Simulation summary

Si4GeSn3 (P3m1), +0.8% biaxial strain in the (0001) plane by r²SCAN+D3(BJ) => V/N 25.9 Å^3/atom
Ca2Ni4RuGe3 (P-4m2) by r2SCAN => V/N 16.0 Å^3/atom
AlB2-type tantalum diboride by GAM => V/N 8.8 Å^3/atom [measured: volume = 8.98 Å³/atom (diffraction)]
Rb2MnBr4 (Fmmm), uniaxially strained by +1% along [001] by SevenNet-l3i5 (machine-learned potential) => V/N 36.1 Å^3/atom
Zr7Mo (P4/mmm) by MS0 => V/N 22.1 Å^3/atom
TlAs4O6I (P6/mmm) by r²SCAN+rVV10 => V/N 18.4 Å^3/atom
CsCr5Se8 (C2/m) by r2SCAN => V/N 22.4 Å^3/atom
Ba4CdO5 (I4/m) by HSE06 => V/N 19.4 Å^3/atom
CuGaTeS (I2_12_12_1) by r2SCAN => V/N 22.7 Å^3/atom
Bi3Mg2Sb3O14 (R-3m) by r2SCAN => V/N 12.7 Å^3/atom
MgZr2Pt4Zn (R-3m), ordered, space group R-3m, 100% unlike pairs by PBEsol => V/N 16.6 Å^3/atom
BaTiP2 (P4/nmm) by PET-OMat-S (machine-learned potential) => V/N 25.8 Å^3/atom
NiPt12In3 (P4/mmm) by r2SCAN => V/N 15.7 Å^3/atom
WCo2 (Cmcm) by r2SCAN => V/N 11.9 Å^3/atom
Rb5Li6B11O22 (C2) by revPBE => V/N 13.4 Å^3/atom [measured: volume = 12.34 Å³/atom (153 K, diffraction)]
CaPt3P2F2 (P-1), spin-restricted by r2SCAN => V/N 16.1 Å^3/atom
La2GaGe (Fm-3m) by HSE06 => V/N 26.7 Å^3/atom
Ni0.75Nb2.25P (I-4), disordered solid solution by r2SCAN => V/N 15.2 Å^3/atom
La3AlO (Pm-3m) by r2SCAN => V/N 25.5 Å^3/atom
Ti2AlSiGe (Imm2) by r2SCAN => V/N 15.4 Å^3/atom
CoGaNbS4 (Pm) by r²SCAN+rVV10 => V/N 19.1 Å^3/atom
copper(II) hexafluorozirconate (P-3) by r²SCAN+D3(BJ) => V/N 13.6 Å^3/atom
Ca6SSe5 (C2/m) by PBEsol => V/N 24.8 Å^3/atom
Sn3Si3C8 (R3m), at a pressure of 1.5 GPa by r2SCAN => V/N 12.1 Å^3/atom